Simulation summary

MgCoO₂ (Cm, #8) by GGA-PBEsol (remark: not the ground state) → largest spin moment on one atom 2.561 μB
FePO4 (Cmcm), spins ferromagnetic by r²SCAN → largest spin moment on one atom 4.187 μB; vs experiment: FePO4 (Pnma): ordered moment = 4.15 μB (for Fe, at 2 K, by neutron diffraction, on a powder)
MnZnF₂Cl₂ (100) (Cmmm, #65), 13.6 Å film by PBEsol+U → largest spin moment on one atom 4.598 μB
LiNi6Ge4 (R-3m) by GGA-PBE → largest spin moment on one atom 0.000 μB